First-principles data

compound; symmetry; case; theory; remark; result; observed
CdSnF6; R-3; -; PET-OMAD-S (machine-learned potential); -; "lowest zone-center optical phonon frequency (negative if imaginary) 93.16 cm^-1; average linear CTE at room temperature 43.38 ×10⁻⁶ K⁻¹; thermodynamic Grüneisen parameter γ_th at room temperature 0.664; heat capacity C_p at room temperature 175.52 J/(mol K); entropy at 298.15 K 229.28 J/(mol K)"; -
rock-salt AgI; -; temperature: 300; PET-MAD, anharmonic (SCPH), at 300 K (on a structure that the potential relaxed and DFT didn't); -; "volume at room temperature from SCPH with a machine-learned potential 29.99 Å³/atom; lattice vibrational entropy at room temperature (SCPH, ML force field) 116.2 J/(mol K)"; "AgI (II): standard entropy 27.3 cal/(mol K) (298 K); AgI (P6mm): volume 34.45 Å³/atom (diffraction)"
NbW3; Fm-3m; -; PET-OMAD-S (machine-learned potential); -; "average linear CTE at room temperature 5.059 ×10⁻⁶ K⁻¹; thermodynamic Grüneisen parameter γ_th at room temperature 1.604; heat capacity C_p at room temperature 95.16 J/(mol K); entropy at 298.15 K 130.76 J/(mol K)"; -
AlB2-type ScB2; -; -; PBEsol, quasi-harmonic to first order, at constant pressure; -; C_p at room temperature (PBEsol) 49.2 J/(mol K); -
CsCaH3; Pm-3m; -; PBE; -; "lowest zone-center optical phonon frequency (negative if imaginary) 110.0 cm^-1; average linear CTE at room temperature 18.81 ×10⁻⁶ K⁻¹; thermodynamic Grüneisen parameter γ_th at room temperature 0.946; heat capacity C_p at room temperature 84.55 J/(mol K); entropy at 298.15 K 108.75 J/(mol K)"; -
Mg3ZnF8; Immm; -; PBEsol; -; "direction-averaged optical dielectric constant 2.125; average linear CTE at room temperature 9.549 ×10⁻⁶ K⁻¹; thermodynamic Grüneisen parameter γ_th at room temperature 0.958; heat capacity C_p at room temperature 249.6 J/(mol K); entropy at 298.15 K 245.8 J/(mol K); zero-frequency electronic refractive index (directional average) 1.458"; -
BiTh2N2; I4/mmm; element: Bi; PBEsol, harmonic; -; "top-to-bottom frequency ratio of the lowest-lying gap in the PBEsol phonon spectrum (1 when there is no gap) 1.78; PBEsol zero-point energy 45.8 meV per atom; vibrational entropy at 298 K (PBEsol) 165.5 J/(mol K); constant-volume heat capacity at 298 K (PBEsol, harmonic approximation) 106.0 J/(mol K); Bi-projected mean phonon frequency from PBEsol 52 cm^-1; one-dimensional root mean square displacement of bismuth atoms at 298 K (PBEsol) 0.147 Å"; -
Ca2AuSb; Fm-3m; -; PET-OMAD, quasi-harmonic to first order, at constant pressure (on a structure that the potential relaxed and DFT didn't); -; heat capacity at constant pressure at 300 K by a learned potential 101.6 J/(mol K); -
CsYTe2; R-3m; -; PET-OMAD-S (machine-learned potential); -; "lowest zone-center optical phonon frequency (negative if imaginary) 54.07 cm^-1; average linear CTE at room temperature 17.13 ×10⁻⁶ K⁻¹; basal-plane linear expansion coefficient α_⊥ at room temperature 15.56 ×10⁻⁶ K⁻¹; CTE ∥ c at room temperature 20.25 ×10⁻⁶ K⁻¹; thermodynamic Grüneisen parameter γ_th at room temperature 1.346; heat capacity C_p at room temperature 100.00 J/(mol K)"; -
Li3NiMoO5; P-1; -; harmonic phonons (r²SCAN, with PBEsol+U's Born charges); -; "band-edge frequency ratio f_upper/f_lower of the first phononic bandgap calculated with r2SCAN (1 if no gap exists) 1; r2SCAN-calculated energy of zero-point motion 68.5 meV per atom; phonon entropy at 298 K calculated with r2SCAN 165 J/(mol K); isochoric heat capacity at 298 K from r2SCAN harmonic lattice dynamics 190 J/(mol K)"; -
cubic RuSe2; -; -; PET-OMAD-S (machine-learned potential); -; "lowest zone-center optical phonon frequency (negative if imaginary) 131.4 cm^-1; average linear CTE at room temperature 8.339 ×10⁻⁶ K⁻¹; thermodynamic Grüneisen parameter γ_th at room temperature 1.637; heat capacity C_p at room temperature 69.57 J/(mol K); entropy at 298.15 K 81.81 J/(mol K)"; linear thermal expansion coefficient 8.87 10⁻⁶/K (powder, 298 K, X-ray diffraction), heat capacity 69.96 J/(mol K) (powder, 298.15 K, adiabatic calorimetry), standard entropy 81.6 J/(mol K) (pyrite type, 298 K)
LaCo6Ni6B6; R-3m; -; PBEsol, quasi-harmonic to first order, at constant pressure, with the electrons' part, if any; -; C_p at room temperature (PBEsol) 399 J/(mol K); -
rhombohedral KO3Nb; R3m; -; PBEsol; -; entropy at 298.15 K 105.10 J/(mol K); -
alpha-Ta2C; P-3m1; at 9 GPa; PBEsol; -; "lowest zone-center optical phonon frequency (negative if imaginary) 137.0 cm^-1; average linear CTE at room temperature 3.545 ×10⁻⁶ K⁻¹; basal-plane linear expansion coefficient α_⊥ at room temperature 3.699 ×10⁻⁶ K⁻¹; CTE ∥ c at room temperature 3.238 ×10⁻⁶ K⁻¹; thermodynamic Grüneisen parameter γ_th at room temperature 1.343; heat capacity C_p at room temperature 58.98 J/(mol K)"; Ta2C (P-3m1) at ambient pressure: linear thermal expansion coefficient 7.8 10⁻⁶/K, heat capacity 60.95 J/(mol K) (298.15 K)
KH; Fm-3m; -; PET-OMAD-S (machine-learned potential); doubtful; "average linear CTE at room temperature 45.69 ×10⁻⁶ K⁻¹; thermodynamic Grüneisen parameter γ_th at room temperature 1.399; heat capacity C_p at room temperature 39.62 J/(mol K); entropy at 298.15 K 52.48 J/(mol K)"; linear thermal expansion coefficient 36 10⁻⁶/K (295 K, quoted from Handbook of Physical Quantities), heat capacity 38 J/(mol K) (298 K)
Nb4SnB2; I4/mcm; element: Sn; PET-MAD, harmonic, on a structure that the potential relaxed and DFT didn't; -; "edge ratio ν_high/ν_low of the lowest-lying vibrational band gap predicted by an ML potential (1 for a gapless spectrum) 1.95; zero-point vibrational energy (ZPVE) from a machine-learning interatomic potential 54.6 meV per atom; vibrational entropy at 298 K from a machine-learning potential 175.0 J/(mol K); centroid of the Sn partial VDOS from a machine-learned force field (MLFF) 163 cm^-1; force constant averaged over Sn atoms (ML potential) 223 N/m; √⟨u²⟩ per Cartesian direction for Sn at T = 0 K (machine-learned force field) 0.0338 Å"; -
Ni2P; P-62m; -; PBEsol, quasi-harmonic to first order, at constant pressure, with the electrons' part, if any; -; C_p at room temperature (PBEsol) 70.2 J/(mol K); heat capacity 64.81 J/(mol K) (298 K)
cubic perovskite RbZnF3; -; -; PET-OMAD-S (machine-learned potential); -; "lowest zone-center optical phonon frequency (negative if imaginary) 115.6 cm^-1; average linear CTE at room temperature 19.20 ×10⁻⁶ K⁻¹; thermodynamic Grüneisen parameter γ_th at room temperature 1.640; heat capacity C_p at room temperature 117.20 J/(mol K); entropy at 298.15 K 150.90 J/(mol K)"; -
AlB2-type NbB2; P6/mmm; -; PET-OMAD-S (machine-learned potential); -; "average linear CTE at room temperature 7.692 ×10⁻⁶ K⁻¹; thermodynamic Grüneisen parameter γ_th at room temperature 1.906; heat capacity C_p at room temperature 50.61 J/(mol K); entropy at 298.15 K 40.86 J/(mol K)"; linear thermal expansion coefficient 7.9 10⁻⁶/K (293 to 1273 K), heat capacity 48 J/(mol K) (hexagonal), standard entropy 38.1 J/(mol K) (298.15 K, low-temperature heat capacity)
orthorhombic PdSi; -; -; PET-OMAD-S (machine-learned potential); -; "lowest zone-center optical phonon frequency (negative if imaginary) 93.03 cm^-1; average linear CTE at room temperature 10.69 ×10⁻⁶ K⁻¹; thermodynamic Grüneisen parameter γ_th at room temperature 1.948; heat capacity C_p at room temperature 46.10 J/(mol K); entropy at 298.15 K 57.86 J/(mol K)"; linear thermal expansion coefficient 16 10⁻⁶/K
MgTcP; P4/nmm; -; a learned potential, quasi-harmonic to first order, at constant pressure, on a structure that the potential relaxed and DFT didn't; -; heat capacity at constant pressure at 300 K by a learned potential 67.2 J/(mol K); -
LiPtAl2; Fm-3m; -; PBEsol; -; "lowest zone-center optical phonon frequency (negative if imaginary) 196.5 cm^-1; average linear CTE at room temperature 11.55 ×10⁻⁶ K⁻¹; thermodynamic Grüneisen parameter γ_th at room temperature 1.781; heat capacity C_p at room temperature 88.28 J/(mol K); entropy at 298.15 K 100.28 J/(mol K)"; -
RhO(OH); Pmn21; -; PET-MAD, harmonic (on a structure that the potential relaxed and DFT didn't); -; "edge ratio ν_high/ν_low of the lowest-lying vibrational band gap predicted by an ML potential (1 for a gapless spectrum) 1.03; zero-point vibrational energy (ZPVE) from a machine-learning interatomic potential 120.8 meV per atom; vibrational entropy at 298 K from a machine-learning potential 45.6 J/(mol K); harmonic heat capacity at 298 K by a learned potential 55.2 J/(mol K)"; -
LiCu2Ge; Fm-3m; -; PBEsol; -; "lowest zone-center optical phonon frequency (negative if imaginary) 127.2 cm^-1; average linear CTE at room temperature 20.85 ×10⁻⁶ K⁻¹; thermodynamic Grüneisen parameter γ_th at room temperature 2.119; heat capacity C_p at room temperature 94.52 J/(mol K); entropy at 298.15 K 128.64 J/(mol K)"; -
CaLaRu4Si4; P4/mmm; -; PBEsol, quasi-harmonic to first order, at constant pressure, with the electrons' part, if any; -; C_p at room temperature (PBEsol) 226 J/(mol K); -
SrCd3O4; Pm-3m; -; PBEsol; -; "average linear CTE at room temperature 16.43 ×10⁻⁶ K⁻¹; thermodynamic Grüneisen parameter γ_th at room temperature 2.330; heat capacity C_p at room temperature 185.68 J/(mol K); entropy at 298.15 K 238.16 J/(mol K)"; -
SrSmCoO4; I4mm; -; PBEsol, harmonic, at constant volume; -; constant-volume heat capacity at 298 K (PBEsol, harmonic approximation) 142.1 J/(mol K); -
ThBeGa2B; I4mm; element: B; PET-MAD, harmonic, on a structure that the potential relaxed and DFT didn't; -; "edge ratio ν_high/ν_low of the lowest-lying vibrational band gap predicted by an ML potential (1 for a gapless spectrum) 1.29; zero-point vibrational energy (ZPVE) from a machine-learning interatomic potential 44.7 meV per atom; vibrational entropy at 298 K from a machine-learning potential 138.0 J/(mol K); centroid of the B partial VDOS from a machine-learned force field (MLFF) 324 cm^-1; force constant averaged over B atoms (ML potential) 71 N/m; √⟨u²⟩ per Cartesian direction for B at T = 0 K (machine-learned force field) 0.0717 Å"; -
rock-salt PbSe; -; under 8 GPa pressure; PET-OMAD-S (machine-learned potential); -; "average linear CTE at room temperature 11.39 ×10⁻⁶ K⁻¹; thermodynamic Grüneisen parameter γ_th at room temperature 1.797; heat capacity C_p at room temperature 49.64 J/(mol K); entropy at 298.15 K 92.84 J/(mol K)"; "PbSe (Fm-3m) at ambient pressure: linear thermal expansion coefficient 19.4 10⁻⁶/K (295 K), Grüneisen parameter 2 (powder, 298 K, thermodynamic), heat capacity 50.2 J/(mol K) (298.15 K, evaluated compilation); PbSe (NaCl type, Fm-3m) at ambient pressure: standard entropy 24.5 cal/(mol K) (298 K)"
antifluorite Na2O; -; -; PBE; -; "average linear CTE at room temperature 27.88 ×10⁻⁶ K⁻¹; thermodynamic Grüneisen parameter γ_th at room temperature 1.497; heat capacity C_p at room temperature 69.81 J/(mol K); entropy at 298.15 K 77.01 J/(mol K)"; heat capacity 69.1 J/(mol K) (298 K), standard entropy 72.8 J/(mol K) (298 K)
SnTeF6; Fdd2; -; a learned potential, harmonic, on a structure that the potential relaxed and DFT didn't; -; "edge ratio ν_high/ν_low of the lowest-lying vibrational band gap predicted by an ML potential (1 for a gapless spectrum) 1.04; zero-point vibrational energy (ZPVE) from a machine-learning interatomic potential 45.0 meV per atom; vibrational entropy at 298 K from a machine-learning potential 246.4 J/(mol K)"; -
Sr4Cu8P15; C2/c; element: Sr; a learned potential, harmonic, on a structure that the potential relaxed and DFT didn't; -; "edge ratio ν_high/ν_low of the lowest-lying vibrational band gap predicted by an ML potential (1 for a gapless spectrum) 1.03; zero-point vibrational energy (ZPVE) from a machine-learning interatomic potential 40.9 meV per atom; vibrational entropy at 298 K from a machine-learning potential 778 J/(mol K); centroid of the Sr partial VDOS from a machine-learned force field (MLFF) 91 cm^-1; √⟨u²⟩ per Cartesian direction for Sr at T = 298 K (machine-learned force field) 0.119 Å"; -